Calculated properties

compound, symmetry, system, measured, method, result
tetragonal Zn₄Cu₄Sc, I4/mmm, -, -, DFT-r2SCAN, Im ε_inter at ħω = 3 eV 11; Im ε_inter at ħω = 5 eV 7.1
monoclinic Ni₂Ag₄TeO₇, C2, -, -, r²SCAN+U, bulk modulus B0 90 GPa
rhombohedral ZnK₂Rb₂As₂, R3̄m, -, -, r²SCAN+rVV10, average Bader charge of Rb 0.72 e; average Bader charge of K 0.76 e; average Bader charge of Zn 0.04 e; average Bader charge of As -1.50 e
tetragonal Zn₄PdBa₂Ge₃, P4̄m2, -, -, DFT-r2SCAN, number of 4s electrons per germanium atom in filled states 1.7; occupied Ge 4s band center relative to the Fermi level -8.37 eV; number of 4p electrons per germanium atom in filled states 4.0; occupied Ge 4p band center relative to the Fermi level -2.45 eV
Hf2TaNbCr8, P-4m2, 2 + 2 superlattice, -, DFT-PBEsol, V/N 13.9 A^3/atom
tetragonal Np₄US₁₀, I4/m, -, -, DFT-r2SCAN, net spin moment 0.93 μB per atom
ringwoodite (Mg₂SiO₄), -, -, Mg2SiO4 (Pnma): optical gap 8.4 eV (optical absorption and reflectivity), HSE12, calculated VBM–CBM gap 7.53 eV
cubic ZnNiCoV, F4̄3m, -, -, DFT-r2SCAN, Im ε_inter at ħω = 3 eV 26; Im ε_inter at ħω = 5 eV 5.6
PtPdTe2Se2, Pc, "neutral Te-on-Se antisite (next to 1 Pd, 2 Pt and 1 Te), 24-atom cell", -, HSEsol, calculated highest occupied to lowest unoccupied eigenvalue gap 0.000 eV
orthorhombic VNa₃OS₃, Cmc2₁, -, -, DFT-r2SCAN, electron effective mass mn* (density of states) 7.9 m0; effective DOS Nc (T = 300 K) 5.6e+20 cm⁻³; energy of the next conduction band above the lowest one 0.00 eV; valence-band hole effective mass 4.6 m0; valence-band density-of-states effective mass 3.7 m0; valence-band effective DOS at 300 K 1.8e+20 cm⁻³
monoclinic Al₃CoTi₄, Cm, (001) plane strained biaxially by +0.5%, -, DFT-r2SCAN, density of electronic states g(E) within roughly 0.2 eV on either side of the Fermi level 0.866 states/eV per atom; elastic strain energy 0.393 meV per atom; ⟨σ∥⟩ (tension positive) 0.863 GPa
orthorhombic Ni₃B(001)/triclinic HfZrO₄(101) [baddeleyite (-101)], -, -, -, r²SCAN+rVV10, smallest cross-interface atomic separation 1.34 Å; interface dipole 1.52 eV
SnC, P42/mnm, -0.5% uniaxial strain along [001], -, DFT-PBEsol, softest optical mode frequency at q = 0 (negative if unstable) 46.01 cm^-1
HfFe4Ag, F-43m, -, -, DFT-r2SCAN, Drude plasma frequency 3.52 eV; root-mean-square Fermi velocity 4.72 ×10⁵ m/s; ρλ 21.3 ×10⁻¹⁶ Ω m²; degree of spin polarization of the current 68 %
monoclinic Mo₄W₂Ta₂Ti, C2/m, -, -, DFT-r2SCAN, G 102 GPa; E 270 GPa; Poisson ratio 0.32; crystal density 13.3 g/cc; bulk modulus −V(∂P/∂V) 244 GPa; universal elastic anisotropy (AU) 0.31
ZnSn2O5, Cmcm, -, -, DFT-r2SCAN, ε_inf 3.86; ε_ionic 9.04; optical index n 1.96; refractive index anisotropy (Δn) 0.047; sub-gap reflectivity R 0.106; electronic polarizability αe 12.2 Å³ per formula unit
rhombohedral Zr₅C₄O(0001), R3̄m, "terminated by a half-occupied layer of O, with Zr beneath", -, DFT-r2SCAN, mean tensile surface stress (τ11 + τ22)/2 0.0 N/m
monoclinic SnRb₂F₈, C2/m, -, -, DFT-r2SCAN, shortest F–F distance 1.41 Å; Sn–F nearest-neighbor distance 1.97 Å; Rb–F nearest-neighbor distance 2.81 Å
trigonal GaAuSTe, P3m1, -, -, SG4, density of electronic states g(E) within roughly 0.2 eV on either side of the Fermi level 0.376 states/eV per atom
cubic Ir₇Dy₄Ge₆, Im3̄m, -, -, DFT-r2SCAN, volume-normalized absorption cross section of a small nanosphere in water (400–700 nm) 8.1 μm²/μm³; volume-normalized absorption cross section of a small nanosphere in water (700–1350 nm) 2.7 μm²/μm³
orthorhombic Ga₅Co₂La(010), Immm, 10.2 Å slab, -, DFT-r2SCAN, WF 4.11 eV
PbCu2(SeO3)2Br2, Cmcm, -, -, DFT-HSE06, calculated VBM–CBM gap 2.76 eV
rhombohedral RbIF₂, R3̄m, -, -, r²SCAN+SOC, spin splitting ΔEVB 0.00 meV; VB spin-splitting coefficient α 0.00 eV Å; energy separation of the spin-split conduction bands 0.00 meV; spin-splitting strength α in the conduction band 0.00 eV Å
orthorhombic RhRu₅Y₆, Immm, -, -, DFT-r2SCAN, Im ε_inter at ħω = 0.5 eV 31; Im ε_inter at ħω = 0.75 eV 14; Im ε_inter at ħω = 1 eV 11; Im ε_inter at ħω = 1.25 eV 9.4; Im ε_inter at ħω = 1.5 eV 9.9; Im ε_inter at ħω = 2 eV 11